DFT results

BaNi4In in F-43m; r²SCAN; net spin moment 0.15 μB/atom
tetragonal Ti₂CN in P4/mmm, on the lattice of Zr2CN; r²SCAN; average DOS within approximately ±0.2 eV of the Fermi level 0.431 states/eV per atom; avg. Fermi velocity v_F 4.799 10⁵ m/s
WGeSi in I4mm; PET-OMat-S (machine-learned potential); lowest Γ-point phonon frequency excluding acoustic modes (imaginary reported as negative) 173.2 cm⁻¹
gold (Au); GGA-PBEsol; volume 17.0 Å³/atom [measured: volume 16.88 Å³/atom (293 K, diffraction)]
RbGa7 in R-3m; r2SCAN+rVV10; maximum directional plasma frequency ω_p,max 2.98 eV; range of the plasma energy ħω_p over all directions (highest minus lowest) 2.17 eV
CsCl-type TiRu; GGA-PBE (remark: without LO-TO splitting); top zone-centre optical mode 217 cm⁻¹
tetragonal Fe₂O(PO₄) in I4₁md; r2SCAN+U; min(E_non-FM) − E_FM -53 meV per magnetic atom
cubic perovskite RbMnF3 in Pm-3m; GGA-PBE; max. atomic spin moment m_s 4.457 μB
Re3As7 in Im-3m; r²SCAN; mass per unit volume 10.58 g cm⁻³; formation energy with respect to competing phases 29 meV/atom; cohesive energy 4.35 eV/atom; DOS at E_F 0.59 per eV per atom
monoclinic cobalt metaborate (CoB₂O₄) in P2₁/c; r2SCAN+U; mass per unit volume 3.95 g cm⁻³
WFeAl4 in F222, double counting: fixed, kelvin: 600; PBEsol+DMFT at 600 K with a fixed double counting; proportion of states on the magnetic ions at the poorer edge of the DMFT band gap, defined as 0 if the gap is absent or set by a broad band 0.0 %
monoclinic HfSSe in Cm, two-dimensional crystal, 1 layer; MACE-MPA-0+D3(BJ) (machine-learned potential); energy of cleavage 0.43 J m-2